Simulation summary

According to r2SCAN+rVV10, AlB2-type manganese diboride has an E_form of -0.35 eV per atom. As measured, MnB2 (P6/mmm) has a formation enthalpy of -94.1 kJ/mol (hexagonal, 298.15 K).
At the DFT-HSE06 level, iron lead tantalum oxide (FePb2TaO6) (space group No. 87) (remark: not the ground state) shows a maximum site-projected spin moment of 4.241 μ_B. Measurements on FePb2TaO6 (alloy, R3m) find an ordered moment of 3.08 μB (for Fe, 10 K, neutron powder diffraction).